At the r²SCAN+rVV10 level, TaRhSe4 (Pmn21) shows an energy above hull of 0.0 meV/atom, a cohesive energy of 4.95 eV/atom, a density of 7.59 g/cm³ and a formation energy with spin-orbit coupling of -0.786 eV/atom. At the HSE06 level, SrCaPb2O6 (R3) shows a volume of 15 Å³ per atom. At the rev-vdW-DF2 level, the (10-11) surface plane of Mg4Au2In (R-3m, #166) (4.0 Å slab) (remark: doubtful: it includes the strain energy of another functional's geometry) shows a surface energy of 0.9 J/m². At the r²SCAN+U level, Ra2MnGe2O7 (P-421m) shows a mean Bader charge (Ra) of 1.68 e, a mean Bader charge (Mn) of 1.50 e, a mean Bader charge (Ge) of 2.40 e and a mean Bader charge (O) of -1.38 e. According to r²SCAN with HSE06 band edges, a nitrogen dopant on a germanium site in half-Heusler LiAlGe has a transition level above valence band (+1/0) of 0.28 eV and a transition level below conduction band (+1/0) of 0.14 eV. At the r²SCAN+rVV10 level, rock salt indium monotelluride (300 K) shows a cubic forces at classical thermal displacements percent of harmonic of 28, a four phonon percent of heat carrying phonons scattering of 21 and a tunnelling percent of conductivity of 2. At the r²SCAN level, HoPt5Si (P4/mmm) (remark: 4f moments left out) shows a net magnetic moment of 0.0 μB per atom. According to r²SCAN, RuRhGaSi (F-43m, #216) has an elastic constant (C11) of 410 GPa, an elastic constant (C12) of 157 GPa and an elastic constant (C44) of 61.5 GPa. At the r²SCAN+rVV10 level, single-layer PdSe2 supported on TiS2 shows a unrelaxed work of separation of 0.294 J/m², a spacing of 3.01 Å, a work function of the contact of 5.94 eV and a change of vacuum level on adding the sheet of -0.425 eV. At the PBEsol level, Ca2ScRuO6 (Fm-3m, #225) (remark: not the ground state) shows a density of states within about 0.2 eV of the Fermi level of 0.349 states/eV per atom, a spin polarisation near the Fermi level of 18.85 % and a largest spin moment on one atom of 1.178 μB. At the r²SCAN level, Sc4AgInGa2 (R-3m, #166) shows an interband ε2 (0.5 eV) of 22, an interband ε2 (0.75 eV) of 16, an interband ε2 (1 eV) of 25, an interband ε2 (1.25 eV) of 27, an interband ε2 (1.5 eV) of 28 and an interband ε2 (2 eV) of 20. According to HSE06 with spin–orbit coupling, conduction electrons in alpha-PbO2-type germanium dioxide has a highest power factor over relaxation time (300 K) of 2.1 ×10¹⁰ W/(m K² s), a highest power factor over relaxation time (600 K) of 5.8 ×10¹⁰ W/(m K² s) and a highest power factor over relaxation time (900 K) of 10 ×10¹⁰ W/(m K² s). At the r²SCAN with spin–orbit coupling level, conduction electrons in Rb2SiAs2 (Ibam, #72) shows a Seebeck coefficient at 300 K (doping 1e+18 per cm³) of -546 μV/K, a Seebeck coefficient at 300 K (doping 1e+19 per cm³) of -350 μV/K, a Seebeck coefficient at 300 K (doping 1e+20 per cm³) of -170 μV/K and a Seebeck coefficient at 300 K (doping 1e+21 per cm³) of -79 μV/K. According to r²SCAN, ZnGa2GeN4 (I-42m, #121) (lattice fixed to that of ZnAl2GeN4) has a calculated smallest direct gap of 2.358 eV. Measurements on unstrained ZnGa2GeN4 (alloy, P63mc) find a band gap of 3.02 eV. At the HSE06 level, Ru4Rh3 (P6_3/m, #176) shows a density of states within about 0.4 eV of the Fermi level of 0.770 states/eV per atom. According to r²SCAN+rVV10, Nb2PtSe2S4 (C2/m, #12) has a vibrational free energy (50 K) of 41 meV/atom, a vibrational free energy (100 K) of 38 meV/atom, a vibrational free energy (200 K) of 23 meV/atom, a vibrational free energy (298 K) of -2 meV/atom, a vibrational free energy (600 K) of -119 meV/atom and a vibrational free energy (1000 K) of -332 meV/atom. At the HSE06 level, Ac2MnIrO8 (P-1, #2) shows a calculated least direct gap of 1.12 eV. At the HSE06 level, Ru8GeSi7 (P4/mmm, #123) shows an elastic constant C33 of 562.7 GPa, an elastic constant C44 of 69.32 GPa and a Poisson's ratio (Hill average) of 0.333. At the r²SCAN level, Ir2ZnIn (P4/mmm) shows a formation energy of -0.2 eV per atom. According to r²SCAN with HSE06 band edges, an oxygen-on-sulfur antisite in trigonal yttrium oxysulfide has a transition level above valence band (+1/0) of 0.02 eV, a transition level below conduction band (+1/0) of 4.12 eV, a transition level above valence band (0/-1) of 4.10 eV and a transition level below conduction band (0/-1) of 0.04 eV. According to PBEsol+DMFT at 600 K with J = 0.5 eV and a fixed double counting, ScTi4CoPd14 (P4/mmm, #123) (j: 0.5, double counting: fixed, bands: pbesol, kelvin: 600) has a magnetic ions' share of the states at the poorer edge of the gap by DMFT, taken as 0 if there is no gap or a wide band sets it of 0.00 %. According to r²SCAN with HSE06 band edges, the oxygen self-interstitial in RbTmO2 (R-3m, #166) has a unpaired electrons (charge +1) of 1, a unpaired electrons (charge 0) of 0.00, a unpaired electrons (charge -1) of 1 and a unpaired electrons (charge -2) of 0.00. At the r²SCAN+U level, SnGeVO6 (P4_2nm, #102) (300 K) shows a frequency below which heat is carried (50%) of 90 cm-1 and a frequency below which heat is carried (90%) of 243 cm-1. According to r²SCAN+rVV10, trifluoroiodomethane (CIF3) (Cmce, #64) has an energy above hull of 191 meV/atom, a cohesive energy of 3.70 eV/atom, a density of 3.33 g/cm³ and a formation energy with spin-orbit coupling of -1.333 eV/atom. According to r²SCAN, BaY4Ag5 (P4/mmm) has a nearest neighbours (Y–Ag) of 3.05 Å and a nearest neighbours (Ba–Ag) of 3.55 Å. According to r²SCAN with spin–orbit coupling, holes in BaAs2P (C2/m) (remark: The undoped crystal's own electrons and holes change the coefficient by 10 μV/K or more up to 10¹⁸ per cm³ at 600 K and up to 10¹⁹ at 900 K, and the second set's often at heavier doping and lower temperature too. Those values, of which some even have their sign reversed, hang on the gap, and on giving electrons and holes the same relaxation time. r2SCAN usually makes a gap too narrow. HSE06 gives these bands a gap of 0.91 eV) has a Seebeck coefficient at 300 K (doping 1e+18 per cm³) of 487 μV/K, a Seebeck coefficient at 300 K (doping 1e+19 per cm³) of 290 μV/K, a Seebeck coefficient at 300 K (doping 1e+20 per cm³) of 111 μV/K and a Seebeck coefficient at 300 K (doping 1e+21 per cm³) of 52 μV/K. At the PET-OMat-S+D3(BJ) (machine-learned potential) level, WSSe (P3m1, #156) (-0.75% equibiaxial strain in (0001)) shows an energy relative to the unstrained cell of 1.754 meV/atom and a mean in-plane stress, positive in tension of -1.954 GPa. At the Boltzmann equation in r²SCAN level, 9R-barium metasilicate shows a share of the lattice thermal conductivity that is tunnelling between modes at 300 K by the Boltzmann equation in r2SCAN of 15.28 %, a ratio of the lattice thermal conductivity in r2SCAN at 300 K in the best direction to that in the worst of 1.74, a lattice thermal conductivity in r2SCAN at 300 K in the worst direction of 3.33 W/(m K), a mean width of the phonons, as a share of their frequency, in r2SCAN at 300 K of 5.4 % and a mean lattice thermal conductivity at 300 K by the Boltzmann equation in r2SCAN of 4.16 W/(m K). According to r²SCAN+rVV10, niobium tetrafluoride (NbF4) (I4/mmm, #139) (300 K) has a cubic forces at classical thermal displacements percent of harmonic of 21, a four phonon percent of heat carrying phonons scattering of 31 and a tunnelling percent of conductivity of 12. According to r²SCAN+rVV10, Cs2HfO3 (Pnma) has a calculated band gap of 3.1 eV. According to r²SCAN, Y2MgCu2 (Cmmm, #65) has a formation energy of -0.2 eV per atom. According to HLE17, Zr2Cu3AgGe4 (C222, #21) has a density of states within about 0.2 eV of the Fermi level of 0.401 states/eV per atom.